{"formula": "chromium metaphosphate", "sg": "P2₁/c, no. 14", "case": "at 600 kelvin", "xc": "r2SCAN+U", "constant-volume volumetric heat capacity ρc_v [MJ/(m³ K)]": 2.35}
{"formula": "K3Tl4InBr8", "sg": "R-3m", "xc": "r2SCAN+rVV10", "average Bader charge of K [e]": 0.84, "average Bader charge of Tl [e]": 0.67, "average Bader charge of In [e]": 0.71, "average Bader charge of Br [e]": -0.74}
{"formula": "V₃O₅F", "sg": "P2/m, no. 10", "xc": "r2SCAN+U", "formation energy relative to the convex hull [meV/atom]": 0.0, "mass density [g/cc]": 4.54}
{"formula": "AgBr₂Cl", "sg": "P2₁/m, no. 11", "xc": "DFT (r2SCAN)", "magnetization M [μB per atom]": 0.00}
{"formula": "Rb2MgBrCl3", "sg": "Immm", "xc": "r2SCAN+rVV10 shifted to the HSE06 gap", "direct-transition absorption onset at α = 1 × 10⁴ cm⁻¹ [eV]": 6.19, "calculated absorption edge offset above Eg [eV]": 0.40, "direct-transition absorption onset at α = 10 × 10⁴ cm⁻¹ [eV]": 6.85, "589 nm absorption coefficient due to k-conserving transitions [per μm]": 0.00, "photovoltaic efficiency limit of a 0.5 μm film from direct optical transitions [%]": 0.0}
{"formula": "YSbS₃", "sg": "P2₁/m, no. 11", "xc": "r2SCAN+SOC", "remark": "The undoped crystal's own electrons and holes change the coefficient by 10 μV/K or more up to 10¹⁸ per cm³ at 900 K, and the second set's often at heavier doping and lower temperature too. Those values hang on the gap, and on giving electrons and holes the same relaxation time. r2SCAN usually makes a gap too narrow. HSE06 gives these bands a gap of 1.36 eV", "Seebeck coefficient α (undoped, direction of maximum σ, T = 600 K) [uV/K]": -397, "Seebeck coefficient α (undoped, direction of maximum σ, T = 900 K) [uV/K]": -251, "zero-doping Seebeck coefficient at 600 K in the second most conductive principal direction [uV/K]": 779, "zero-doping Seebeck coefficient at 900 K in the second most conductive principal direction [uV/K]": 468, "Seebeck coefficient α without doping (third most conductive axis, T = 600 K) [uV/K]": 273, "Seebeck coefficient α without doping (third most conductive axis, T = 900 K) [uV/K]": 222}
{"formula": "KAuI₆", "sg": "P-1, no. 2", "xc": "r2SCAN+rVV10", "average Bader charge of K [e]": 0.85, "average Bader charge of Au [e]": 0.13, "average Bader charge of I [e]": -0.16}
{"formula": "Sr₂GaSn₃", "sg": "Cm, no. 8", "xc": "DFT (r2SCAN)", "electric field gradient Vzz at Ga [×10²¹ V/m²]": 3.50, "ηQ(Ga)": 0.98, "Ga quadrupolar coupling magnitude [MHz]": 14.5, "position of the highest-frequency peak in the gallium NQR spectrum [MHz]": 8.31}
{"formula": "Cd4TeSe3", "sg": "P-43m", "xc": "r2SCAN+rVV10", "pressure shift rate of the highest-frequency vibrational mode [cm-1/GPa]": 7.0, "Grüneisen parameter of the highest-frequency mode": 1.98, "smallest Gruneisen parameter of phonon modes at 50 cm-1 and above": 1.0, "bulk modulus (K) [GPa]": 51}
{"formula": "Li₂In₂GeS₆", "sg": "Cc, no. 9", "case": "geometry optimized with r2SCAN", "xc": "PBE0", "calculated lowest direct bandgap [eV]": 3.83, "expt.": "band gap 3.45 eV"}
{"formula": "Li₂AgSn", "sg": "Fm-3m, no. 225", "xc": "DFT (r2SCAN)", "average volume of lithium atoms by Bader partitioning [Å³]": 3.5, "average volume of silver atoms by Bader partitioning [Å³]": 26.6, "average volume of tin atoms by Bader partitioning [Å³]": 34.5}
{"formula": "Au₂Zn", "sg": "Immm, no. 71", "xc": "DFT (r2SCAN)", "average imaginary part of the interband relative permittivity (800–2500 nm)": 21}
{"formula": "ScCuSn", "sg": "P6₃mc, no. 186", "xc": "r2SCAN+rVV10", "formation enthalpy [eV per atom]": -0.61}
{"formula": "bismuth chromite", "sg": "R-3c, no. 167", "xc": "r2SCAN+U", "electric field gradient Vzz at Bi [×10²¹ V/m²]": 32.7, "ηQ(Bi)": 0.00, "Bi quadrupolar coupling magnitude [MHz]": 333, "position of the highest-frequency peak in the bismuth NQR spectrum [MHz]": 55.6, "electric field gradient Vzz at Cr [×10²¹ V/m²]": 0.69, "ηQ(Cr)": 0.00}
{"formula": "palladium sulfate", "sg": "C2/c, no. 15", "case": "Cu in an interstitial position (Cuᵢ)", "xc": "r2SCAN with HSE06 band edges", "remark": "further charges may be stable", "zero-phonon energy for hole capture at a centre of charge 0 [eV]": 1.88, "lattice relaxation energy for hole capture by the 0 charge state [eV]": 0.68, "avg. phonon energy (h⁺ capture at q = 0) [meV]": 71, "lower bound on the electron–phonon coupling strength (Huang–Rhys S) for hole capture at defect charge 0": 9.5, "classical barrier for nonradiative hole capture in charge state 0 [eV]": 0.53, "PL peak position for radiative hole capture by the 0 charge state [eV]": 1.20}
{"formula": "tetragonal indium monotelluride", "sg": "I4/mcm, no. 140", "case": "under uniaxial strain of +0.8% in the [001] direction", "xc": "HISS", "calculated direct band gap [eV]": 0.499, "median of the optical transition energies [eV]": 3.493, "expt.": "unstrained InTe (I4/mcm): band gap 0.22 eV (polycrystal, optical absorption)"}